Simulation summary

Sr6ZnBi2 [P-62m], (10-10) surface, 7.6 Å film / LDA / computed band gap: 0.00 eV
Sc₂Se₄Zn spinel / an optimally tuned hybrid with spin-orbit coupling / computed band gap: 1.26 eV; vs experiment: band gap = 1.35 eV (powder, diffuse reflectance)
orthorhombic BaIn₂Si₂ [Cmcm] / HSE06 / computed band gap: 0.00 eV
Ag3Al5 [P-6m2] / HSE06 / computed band gap: 0.00 eV
rhombohedral CuF₆Fe [R-3] / HSE06 / computed band gap: 3.06 eV
hexagonal PtSr₃ [P6₃22] / HSE06 / computed band gap: 0.00 eV
ilmenite cadmium metatitanate / DD-RSH-CAM with spin-orbit coupling / computed band gap: 5.63 eV; vs experiment: CdTiO3 (R-3): band gap = 4.03 eV (film, 174.85 nm, UV-Vis transmission)
IrPd₂Sn₄, (10-11) surface slab, about 11 Å thick (on the ordered crystal's own axes) / HSE06 / computed band gap: 0.00 eV
monoclinic HfS₂Te₂Zr [Cm] / r2SCAN+D3(BJ)-ATM+SOC / computed band gap: 0.00 eV
RbAuSb [Imma] / r2SCAN+rVV10 / computed band gap: 0.00 eV
tetragonal Ba₂CeMoO₆ [I4/m] / HSE06 / computed band gap: 1.31 eV
orthorhombic CsF₅Ti [Immm] / HSE06 / computed band gap: 6.45 eV
C8H20N2NiO6 [P21/c] / HSE06 / computed band gap: 5.30 eV
half-Heusler CoSnTa / r2SCAN / computed band gap: 1.21 eV
hexagonal AgNaSe [P6₃/mmc] / HSE06 / computed band gap: 0.65 eV
YSc2InN4 [Pmm2], +1% biaxial strain in the (010) plane / SCAN0 / computed band gap: 2.79 eV